Computed values

r²SCAN+U gives InVMo2O8 (P-3m1) a largest sphere-integrated spin magnetic moment of 1.47 Bohr magnetons.
r²SCAN+rVV10 with HSE06 band edges predicts that the Pm3̄m HfRu (111)/P6₃/mmc TlInS₂ (0001) interface (remark: this method failed a lab check: a barrier's change between two metals on one substrate) has a Schottky barrier Φn of -0.403 eV and a Schottky barrier Φp of 1.19 eV.
DFT (r2SCAN) predicts that CuAlGe2S6 (C2/c) has a rate of change of the band gap with pressure of 63.6 meV/GPa, a calculated band-gap deformation potential dE_g/d ln V of -1.61 eV and a hydrostatic bulk modulus of 25.3 GPa.
r²SCAN with HSE06 band edges predicts that NbZn₃/c-BN (001) (remark: this method failed its lab check) has a Schottky barrier Φn of 3.21 eV and a Schottky barrier Φp of 2.57 eV.
r²SCAN+U gives MnFe3Cr2(PO4)6 (P1) an electron occupation of the 3d subshell per manganese atom of 4.9, a centre of gravity of the occupied Mn 3d states with respect to the top of the valence band of -3.69 eV, an electron occupation of the 3d subshell per iron atom of 5.6, a centre of gravity of the occupied Fe 3d states with respect to the top of the valence band of -6.26 eV, an electron occupation of the 3d subshell per chromium atom of 4.0 and a centre of gravity of the occupied Cr 3d states with respect to the top of the valence band of -3.15 eV.
AM05 gives WMo2Pt (P42/mmc) a calculated VBM–CBM gap of 0.00 eV.
the RPA on the bulk modulus (on r²SCAN's orbitals) gives tetragonal In₂AsP (P4̄m2) a RPA bulk modulus of 65.1 GPa.
r²SCAN+rVV10 predicts that rhombohedral BiK₂RbI₆ (R3) has a formation enthalpy of -1.19 eV/atom.
DFT (r2SCAN) gives Sr6NiPd (P-31c) an elastic shear modulus of 10.5 GPa, an elastic modulus of 26.5 GPa, a Poisson's ratio of 0.26, a volumetric mass density of 3.39 g/cc, a hydrostatic bulk modulus of 18.1 GPa and an elastic anisotropy (universal index) of 0.13.
DFT (PBEsol) gives orthorhombic Ru₃WZr₂Si₃ (Amm2) an electronic DOS in a window of about ±0.2 eV centered on the Fermi energy of 0.565 states/eV per atom.
Boltzmann equation in r²SCAN gives monoclinic MoCsBr₄ (P2/m) a mean fractional phonon linewidth ⟨Γ/ω⟩ at T = 300 K from r²SCAN of 9.9 %.
r²SCAN+U predicts that orthorhombic FeCoSr₂O₆ (Cmmm) has a formation enthalpy of -2.06 eV/atom.
r²SCAN+rVV10 predicts that monoclinic PbCa₂Br₆ (C2/m) has a formation enthalpy of -2.08 eV/atom.
MACE-MPA-0 (machine-learned potential) predicts that hexagonal Ni₂B (P6₃/mmc) has an isotropic shear modulus μ (Hill approximation) of 59.76 GPa, an aggregate Young's modulus Y (VRH) of 161.8 GPa, an elastic stiffness coefficient c11 of 228.4 GPa, an elastic stiffness coefficient c12 of 137.5 GPa, an elastic stiffness coefficient c13 of 155.0 GPa and an elastic stiffness coefficient c33 of 357.5 GPa.
vdW-DF3-opt1 predicts that cubic NiTaSi (F4̄3m) (remark: without LO-TO splitting) has an ω_max(Γ) of 304 cm^-1.
r²SCAN+U and HSE06 predicts that tetragonal Fe₂TeO₆ (P4₂/mnm) has a high-frequency dielectric constant of 4.94, a lattice contribution to the permittivity ε_latt of 11.8, a refractive index (RI) of 2.22, a refractive index anisotropy (Δn) of 0.140, an electronic zero-frequency reflectivity R(0) of 0.144 and a high-frequency polarizability α∞ of 13.2 Å³ per formula unit.
hybrid DFT (HSE06) predicts that orthorhombic RuSe₂ (Pnnm) has a calculated minimum direct band gap of 1.98 eV and a calculated band gap with SOC of 1.37 eV. In the lab, RuSe2 (Pa-3) shows an optical gap of 1.0 eV (298 K).
r²SCAN with HSE06 band edges gives the point defect Nᵢ in tetragonal GaInN₂ (I4̄2d) (remark: further charges may be stable) an unpaired electron count at charge +3 of 0.00, an unpaired electron count at charge +2 of 1 and an unpaired electron count at charge +1 of 2.
DFT (r2SCAN) gives tetragonal BiSn₄La₃ (I4/mcm) a real part ε1 of the complex permittivity for 633 nm light of 3.6 and an imaginary relative permittivity (2nk) at 633 nm of 21.
r²SCAN with spin–orbit coupling gives holes in monoclinic Ti₂CaO₅ (C2) (remark: The holes are so heavy that they may hop rather than move in bands, which the calculation assumes) a thermoelectric power at 300 K and a carrier density of 1e+18 cm⁻³ of 707 uV/K, a thermoelectric power at 300 K and a carrier density of 1e+19 cm⁻³ of 509 uV/K, a thermoelectric power at 300 K and a carrier density of 1e+20 cm⁻³ of 310 uV/K and a thermoelectric power at 300 K and a carrier density of 1e+21 cm⁻³ of 105 uV/K.
r²SCAN+rVV10 gives tetragonal Ag₂SrSb₂ (P4/nmm) a reflectivity for light of wavelength 450 nm of 44 %, a reflectivity for light of wavelength 550 nm of 37 %, a reflectivity for light of wavelength 633 nm of 32 % and a reflectivity for light of wavelength 650 nm of 30 %.
DFT (PBEsol) predicts that tetragonal Sn₃NiSr (I4mm) has a mean atomic volume of 23.9 A^3/atom. When it is measured, the volume is 24.44 Å³/atom (diffraction).
DFT (r2SCAN) gives cubic Co₁₀MnB₃ (Fm3̄m) a Vzz(Mn) of 0.00 ×10²¹ V/m², a Vzz(B) of 0.13 ×10²¹ V/m², an EFG asymmetry (B) of 0.00, a magnitude of the B quadrupole coupling constant of 0.124 MHz and a maximum boron nuclear quadrupole resonance (NQR) frequency of 0.062 MHz.
r²SCAN with HSE06 band edges gives interstitial Y in orthorhombic YF3 (Pnma) a PL FWHM (300 K, hole capture, initial charge +2) of 0.77 eV.
hybrid DFT (HSE06) predicts that SrCu7F12 (Im-3) has a calculated VBM–CBM gap of 0.18 eV.
DFT (r2SCAN) gives Ti3Co2Ni (C2/c) a calculated VBM–CBM gap of 0.00 eV.
RPA@r²SCAN predicts that trigonal BeCaSbH (P3m1) has a formation enthalpy of -0.65 eV/atom.
DFT (r2SCAN) gives tetragonal Rh₄Sb (I4/m) a bare Drude plasma energy of 3.55 eV, a lowest unscreened intraband plasma energy over electric-field directions of 3.33 eV, an energy of the lowest plasmon mode of 22.81 eV, a quasi-static Q_LSPR (−ε1/ε2) at 633 nm of 0.56, a solar absorptance αs (opaque) of 30 % and a VLT (10 nm film) of 16 %.
hybrid DFT (HSE06) predicts that the point defect Si_C (next to 4 Hf, 1 Nb and 1 Ta) in tetragonal NbTaHf₂C₄ (I4/mmm) (1 of 16 replaced) has a ΔE_sub of 4.04 eV.
r²SCAN+rVV10 predicts that the F4̄3m SiGe (110)/P2₁3 RuSi (110) interface has a separation work of 2.73 J/m², a shortest interatomic distance across the interface of 2.37 angstrom and an interface dipole of -0.47 eV.
DFT (r2SCAN) gives MgPd14Bi (P4/mmm) (remark: metallic, and in good metals electrons carry most of the heat) a ratio of bulk modulus to shear modulus of 4.05, a longitudinal speed of sound of 4.35 km/s, a transverse wave speed cT of 1.87 km/s, a mean acoustic wave velocity of 2.12 km/s, a characteristic Debye temperature Θ of 253 K and a κph,min of 0.72 W/m·K.
r²SCAN+rVV10 gives amorphous Si₀.₉N₀.₁ (ρ = 2.432 g/cm³) (remark: a learned potential made the glass) a specific heat capacity in the harmonic approximation at 100 K of 0.284 J/(g K), a specific heat capacity in the harmonic approximation at 150 K of 0.451 J/(g K), a specific heat capacity in the harmonic approximation at 200 K of 0.576 J/(g K), a specific heat capacity in the harmonic approximation at 250 K of 0.664 J/(g K), a specific heat capacity in the harmonic approximation at 300 K of 0.725 J/(g K) and a specific heat capacity in the harmonic approximation at 400 K of 0.802 J/(g K).